Formula; Space group; System; Method; Remark; Result; observed
alpha-sodium iridate; -; -; LAK; -; volume 11 Å³ per atom; -
MnPS3 (manganese phosphorus trisulfide); C2/m, #12; -; HSE06+D3; D3 may have made this false; "lattice constant a 5.982 Å; lattice constant b 10.367 Å; lattice constant c 6.609 Å; cell angle β 107.36 degrees"; a = 6.05, b = 10.52, c = 6.8 Å (monoclinic layered, powder, 300 K, diffraction, on the paper's own axes)
GaPt2YGe; P4/nmm, #129; -; r2SCAN; -; "reflectance (450 nm) 41 %; reflectance (550 nm) 57 %; reflectance (633 nm) 63 %; reflectance (650 nm) 63 %"; -
(0001)-oriented NiLa2Ba2Te2O12 surface; R-3, #148; top layer Ba, then 3 O, from the bulk band edges; HSE06; -; surface ionization energy 5.5 eV; -
Pt3VCa2Si4; P-4m2, #115; -; r2SCAN; -; largest spin moment within a sphere 1.86 μB; -
MnRhPdCu; Pma2; -; r2SCAN; -; net magnetic moment 0.0 μB per atom; -
PtNi; I41/amd, #141; -; r2SCAN; -; "electrons per atom (filled shells, Ni 3d) 8.7; band centre from the Fermi level (filled shells, Ni 3d) -2.08 eV; electrons per atom (filled shells, Pt 5d) 9.0; band centre from the Fermi level (filled shells, Pt 5d) -3.87 eV"; -
InCr2; I4/mmm, #139; -; PBEsol; -; "elastic constant C13 132.0 GPa; elastic constant C33 220.7 GPa; elastic constant C44 94.01 GPa; Poisson's ratio (Hill average) 0.285; longitudinal speed of sound in a polycrystal 5.854 km/s; transverse speed of sound in a polycrystal 3.212 km/s"; -
ZnO (zinc oxide); P63mc, #186; O-site F (F_O), site 2a: 0 0 0.13; DD-RSH-CAM; -; "transition level above valence band (+1/0) 3.75 eV; transition level below conduction band (+1/0) 0.03 eV"; -
ScCs3As2; Ibam, #72; -; r2SCAN+rVV10; -; "field gradient Vzz (Sc) -2.82 ×10²¹ V/m²; field gradient's asymmetry (Sc) 0.36; quadrupole coupling size (Sc) 15.0 MHz; highest NQR line (Sc) 3.17 MHz; field gradient Vzz (As) 4.67 ×10²¹ V/m²; field gradient's asymmetry (As) 0.29"; -
NiCo3Si8; Pm-3m, #221; for T = 600 K; r2SCAN; "metallic, and in good metals electrons carry most of the heat; by r2SCAN, their part is 86 W/(m K) at 300 K; the lattice part leaves out scattering by electrons, so may be too high"; "lattice thermal conductivity 14 W/(m K); isotopically pure lattice thermal conductivity 14 W/(m K); lattice thermal conductivity in 100 nm grains 11 W/(m K); lattice thermal diffusivity 4.5 mm²/s; isochoric heat capacity 3.15 MJ/(m³ K); heat capacity weighted anharmonic linewidth percent of frequency 1.2"; -
Au2Hf4CN; P-3m1, #164; -; r2SCAN; -; "shear modulus 73.5 GPa; Young's modulus 194 GPa; Poisson ratio 0.32; density 14.6 g/cm³; hydrostatic bulk modulus 179 GPa; universal anisotropy index 0.34"; -
Bi5Ba5O13; C2, #5; -; r2SCAN+SOC; -; r2SCAN gap with the coupling 0.56 eV; -
ZnLuPO; R-3m, #166; -; r2SCAN; -; "lowest optical phonon at the zone centre (negative if imaginary) 81.02 cm⁻¹; mean electronic relative permittivity 7.779; long-wavelength refractive index (mean over directions) 2.789"; -
KNaAu2S2; Amm2; -; HSE06; without LO-TO splitting; highest zone-center phonon frequency 340 cm⁻¹; -
C22H30N4O12Zn3; P-1, #2; -; r2SCAN+rVV10; -; "energy above hull 134 meV/atom; cohesive energy 4.70 eV/atom; density 1.86 g/cm³"; -
NiSb (10-11) on BaWO4 (001); -; -; r2SCAN+rVV10 with HSE06 band edges; this method failed a lab check: a barrier's change between two metals on one substrate; "electron barrier 1.79 eV; hole barrier 4.43 eV"; -
TaPd7; C2/m; -; SCAN; -; volume 15 Å³ per atom; -
CuAu2PS4; I-4, #82; -; PET-OMAD-S (machine-learned potential); -; lowest optical phonon at the zone centre (negative if imaginary) -27.86 cm⁻¹; -
ULaSr2O6; P21/c, #14; -; r2SCAN+U; -; volume 16 Å³ per atom; -
SrPd9Ge2; I41/amd; -; r2SCAN; -; "field gradient Vzz (Sr) 0.27 ×10²¹ V/m²; field gradient's asymmetry (Sr) 0.00; quadrupole coupling size (Sr) 1.98 MHz; highest NQR line (Sr) 0.329 MHz; field gradient Vzz (Ge) 6.97 ×10²¹ V/m²; field gradient's asymmetry (Ge) 0.17"; -
Pd6Ti5Hf; Cmmm, #65; -; r2SCAN; -; "nearest neighbours (Ti–Ti) 2.71 Å; nearest neighbours (Ti–Pd) 2.74 Å; nearest neighbours (Hf–Pd) 2.81 Å"; -
2H-MoSe2; P63/mmc; -; HSE06+SOC; -; undoped conductivity over relaxation time (900 K) 0.0016 ×10¹⁸ per Ω m s; -
Rb2UO2F4; C2/m; -; r2SCAN shifted to the HSE06 gap; -; "refractive index at long wavelengths 1.58; electronic permittivity 2.48; refractive index at 589 nm 1.59; birefringence at long wavelengths 0.159; birefringence at 589 nm 0.165; Abbe number 63"; -
Ag2SiS3 (10-1) on an Al4C3 (0001) substrate; -; -; r2SCAN+rVV10; -; "work of separation 0.41 J/m²; shortest distance across 2.31 Å; interface dipole 0.23 eV"; -
Ti8C2N3; C2/m; -; r2SCAN; -; "unscreened plasma energy of free electrons 2.92 eV; least unscreened plasma energy over polarisations 2.41 eV; lowest plasmon 16.43 eV; sunlight absorbed by an opaque piece 46 %; daylight through a 10 nm film 25 %; width of hyperbolic range 0.00 eV"; -
MoCsP2O7; P21/c, #14; -; r2SCAN+U; -; "log moment slope with log volume 0.02; hydrostatic bulk modulus 59.5 GPa"; -
SbBO3; P21/c, #14; -; r2SCAN+rVV10; -; "elastic constant (C44) 57.6 GPa; elastic constant (C55) 31.2 GPa; elastic constant (C66) 22.7 GPa; elastic constant (C15) -11.2 GPa; elastic constant (C25) -6.2 GPa; elastic constant (C35) -8.2 GPa"; -
In2Rh3V; P4/mmm, #123; -; r2SCAN; -; "log moment slope with log volume 1.64; hydrostatic bulk modulus 183 GPa"; -
CoFeSi2; P4/mmm, #123; -; HSE06; without LO-TO splitting; highest zone-center phonon frequency 372 cm⁻¹; -
Sn2MnHo; P21/m, #11; -; r2SCAN; -; "density 7.95 g/cm³; energy above competing phases 181 meV/atom; states at Fermi level 0.50 per eV per atom"; -
Au2Ni3La; P6/mmm, #191; -; r2SCAN; -; "mean Bader charge (La) 1.65 e; mean Bader charge (Ni) -0.07 e; mean Bader charge (Au) -0.73 e"; -